NiAs-type NbS, +1% uniaxial strain along [1-100]; r²SCAN; density of states within about 0.2 eV of the Fermi energy 0.647 states/eV per atom; average Fermi velocity 5.363 10⁵ m/s; E_strain 0.653 meV atom⁻¹; longitudinal stress in uniaxial tension (+) or compression (−) 1.671 GPa
Rb2TaBr6 [Fm-3m], on the lattice of Cs2TaBr6; r²SCAN; density of states within about 0.2 eV of the Fermi energy 1.142 states/eV per atom; shear modulus (VRH average) 4.97 GPa; E_Hill 12.37 GPa; elastic tensor component C11 12.84 GPa; elastic tensor component C12 5.72 GPa; elastic tensor component C44 6.21 GPa
NbMo7 [Im-3m]; HSE; density of states within about 0.2 eV of the Fermi energy 0.414 states/eV per atom
WMoRu [P4/nmm], on the lattice of NbMoRu; rev-vdW-DF2; density of states within about 0.2 eV of the Fermi energy 0.741 states/eV per atom
Ti3MoC2As2 [P3m1]; GGA-PBEsol (remark: doubtful: the average over energy may be far from the value at the Fermi level itself, and can even change the other way); density of states within about 0.2 eV of the Fermi energy 0.235 states/eV per atom
BaPdGe2 [R-3m]; GGA-PBEsol; density of states within about 0.2 eV of the Fermi energy 0.358 states/eV per atom; average Fermi velocity 5.685 10⁵ m/s; shear modulus (VRH average) 25.40 GPa; E_Hill 67.83 GPa; elastic tensor component C11 125.0 GPa; elastic tensor component C12 66.31 GPa
CoPd3 [P4/nmm]; PBEsol+SOC; density of states within about 0.2 eV of the Fermi energy 1.432 states/eV per atom; maximum spin magnetic moment on a single atom 1.831 μ_B; magnitude of the largest atomic orbital magnetic moment 0.084 μ_B; vs observed: CoPd3 (alloy, Fm-3m): ordered moment 2 μB (for Co, neutron diffuse scattering)
Sc2ZrIn [P4/mmm], +2% biaxial strain in the (001) plane; GGA-PBEsol; density of states within about 0.2 eV of the Fermi energy 0.986 states/eV per atom; average Fermi velocity 2.984 10⁵ m/s; E_strain 2.896 meV atom⁻¹; average in-plane stress (tensile positive) 1.239 GPa
Ca, (0001) surface slab, about 13 Å thick, with La for the outermost Ca; HISS+SOC; density of states within about 0.2 eV of the Fermi energy 1.670 states/eV per atom
Ti6BAs2 [P-62m], on the lattice of Ti6BP2; OFR2; density of states within about 0.2 eV of the Fermi energy 0.362 states/eV per atom
Mo5Pd [P4/mmm], on the lattice of Ta5Pd; r²SCAN; density of states within about 0.2 eV of the Fermi energy 1.151 states/eV per atom
CaY4Rh5 [P4/mmm], (1 0 1) surface, 10.0 Å film; HSE; density of states within about 0.2 eV of the Fermi energy 0.399 states/eV per atom
TiTa2Mo3 [Cmm2]; WC; density of states within about 0.2 eV of the Fermi energy 1.023 states/eV per atom
TaNi6Cd [P4/mmm]; LAK; density of states within about 0.2 eV of the Fermi energy 0.832 states/eV per atom
CaSc4Zn5 [P4/mmm], (1 1 0) surface, 7.1 Å film; GGA-PBEsol; density of states within about 0.2 eV of the Fermi energy 0.950 states/eV per atom
hexagonal Sb2Te [P-3m1]; TM; density of states within about 0.2 eV of the Fermi energy 0.073 states/eV per atom
TaMoN [P4/nmm], -2% uniaxial strain along [001]; LDA; density of states within about 0.2 eV of the Fermi energy 0.282 states/eV per atom
V5Zn2Al [I4/mmm]; r²SCAN; density of states within about 0.2 eV of the Fermi energy 0.796 states/eV per atom
Ba2IrCuO6 [I4/m], +1% biaxial strain in the (100) plane; r²SCAN (remark: doubtful); density of states within about 0.2 eV of the Fermi energy 0.413 states/eV per atom; maximum spin magnetic moment on a single atom 1.459 μ_B
Nb3Co2Al3 [P-62m]; PBEsol+SOC; density of states within about 0.2 eV of the Fermi energy 0.715 states/eV per atom; maximum spin magnetic moment on a single atom 0.630 μ_B; magnitude of the largest atomic orbital magnetic moment 0.031 μ_B
WRu2Ag [Ama2], on the lattice of WRu2Ir; r2SCAN+SOC; density of states within about 0.2 eV of the Fermi energy 0.736 states/eV per atom
CoCuAu8 [Cmmm]; LDA (remark: not the ground state; doubtful); density of states within about 0.2 eV of the Fermi energy 0.777 states/eV per atom
Fe3Pt2Pd [P4/mmm]; MS-PBEl; density of states within about 0.2 eV of the Fermi energy 0.595 states/eV per atom; spin polarisation near the Fermi level -46.63 %; maximum spin magnetic moment on a single atom 3.100 μ_B
Sc5AuAl4 [P4/mmm], (1 1 0) surface, 9.5 Å film; HSE; density of states within about 0.2 eV of the Fermi energy 0.482 states/eV per atom
MnPt5 [Cmmm], +2% biaxial strain in the (010) plane, other dimensions held; GGA-PBEsol; density of states within about 0.2 eV of the Fermi energy 1.077 states/eV per atom; spin polarisation near the Fermi level 21.32 %; maximum spin magnetic moment on a single atom 3.823 μ_B; average in-plane stress (tensile positive) 10.02 GPa
Ta3Zr3VBi2 [P-62m]; HSE12; density of states within about 0.2 eV of the Fermi energy 0.506 states/eV per atom
LaAu2ZnAl2 [P-3m1], on the lattice of LaAu2ZnGa2; GGA-PBEsol; density of states within about 0.2 eV of the Fermi energy 0.536 states/eV per atom; free-carrier plasma energy averaged over all directions 4.955 eV; intraband plasma frequency ω_p (E ∥ ab) 5.461 eV; c-axis Drude plasma frequency 3.744 eV; orientation-averaged ρλ product 12.39 10⁻¹⁶ Ω m²; product of resistivity and electron mean free path in the ab plane 10.75 10⁻¹⁶ Ω m²
Sn3Ge2 [Cm], +1.2% shear strain between [100] and [010]; r²SCAN; density of states within about 0.2 eV of the Fermi energy 0.396 states/eV per atom; E_strain 0.432 meV atom⁻¹; shear stress 0.425 GPa
Au3Li [P4/mmm]; LDA; density of states within about 0.2 eV of the Fermi energy 0.273 states/eV per atom
RhSn2 [Fm-3m]; GGA-PBEsol; density of states within about 0.2 eV of the Fermi energy 0.388 states/eV per atom; average Fermi velocity 8.367 10⁵ m/s; shear modulus (VRH average) 33.54 GPa; E_Hill 91.65 GPa; elastic tensor component C11 163.4 GPa; elastic tensor component C12 89.79 GPa
FeAgNi [I4mm], on the lattice of FeRhNi; BLYP; density of states within about 0.2 eV of the Fermi energy 0.866 states/eV per atom; average Fermi velocity 3.270 10⁵ m/s; spin polarisation near the Fermi level -66.63 %; maximum spin magnetic moment on a single atom 2.539 μ_B
VP4 [C2/c], +1.5% biaxial strain in the (100) plane; GGA-PBEsol; density of states within about 0.2 eV of the Fermi energy 0.465 states/eV per atom; E_strain 5.090 meV atom⁻¹; average in-plane stress (tensile positive) 3.481 GPa